Computed values

Compound, Space group, System, Method, Remark, Result, experiment
Be₃₂Co₅Fe₁₀Sc, "F4̄3m, #216", -, r2SCAN, -, bulk modulus 142 GPa, -
ordered Cd₀.₅Zn₀.₅Te, "P3m1, #156", -, r²SCAN+rVV10, -, bulk modulus 46 GPa, -
KF·2H2O, Pmc21, "(010) surface, ending in FH2 over H, from the bulk band edges", r²SCAN+rVV10, -, surface electron affinity 0.31 eV, -
Al₄O₇Sn, "Pmn2₁, #31", "S substitutional on O (SO) (site 4 of 4), 1 in 28", r2SCAN, doubtful: the cell isn't fully relaxed, substitution energy 4.18 eV, -
CCuLa₂Pt, "P4/mmm, #123", -, r²SCAN+rVV10, -, density of states within about 0.2 eV of the Fermi level 0.719 states/eV per atom, -
O₁₂Rb₂RhU₃, "R3̄m, #166", -, r2SCAN, -, energy above hull 75 meV/atom; cohesive energy 5.87 eV/atom; density 6.15 g/cm³; formation energy with spin-orbit coupling -2.724 eV/atom, -
Al₂Pd₉Sn, "P4/mmm, #123", -, r2SCAN, -, field gradient Vzz (Al) -0.06 ×10²¹ V/m²; field gradient's asymmetry (Al) 0.00; quadrupole coupling size (Al) 0.201 MHz; highest NQR line (Al) 0.060 MHz; field gradient Vzz (Sn) 1.65 ×10²¹ V/m²; field gradient's asymmetry (Sn) 0.00, -
OSTh, "P4/nmm, #129", -, vdW-DF-cx, -, theoretical least direct gap 1.02 eV, "band gap = 2.22 eV (single crystal, single-crystal optical absorption)"
Ba3GeS2O3, R3m, -, r2SCAN, -, mean electronic relative permittivity 3.886; long-wavelength refractive index (mean over directions) 1.971; birefringence (extraordinary less ordinary index) 0.141, -
Cs2AuAs, Cmcm, -, LDA, -, volume 33.2 Å³ per atom, -
Br₆CdCl₂Na₆, "Fm3̄m, #225", -, r²SCAN+rVV10, -, elastic constant (C11) 46.8 GPa; elastic constant (C12) 9.8 GPa; elastic constant (C44) 10.8 GPa, -
LuO₃RbZn, "Cmcm, #63", -, r2SCAN, -, quadrupole coupling size (Lu) 1349 MHz; highest NQR line (Lu) 261 MHz; field gradient Vzz (Zn) -10.2 ×10²¹ V/m²; field gradient's asymmetry (Zn) 0.38; quadrupole coupling size (Zn) 30.0 MHz; highest NQR line (Zn) 8.75 MHz, -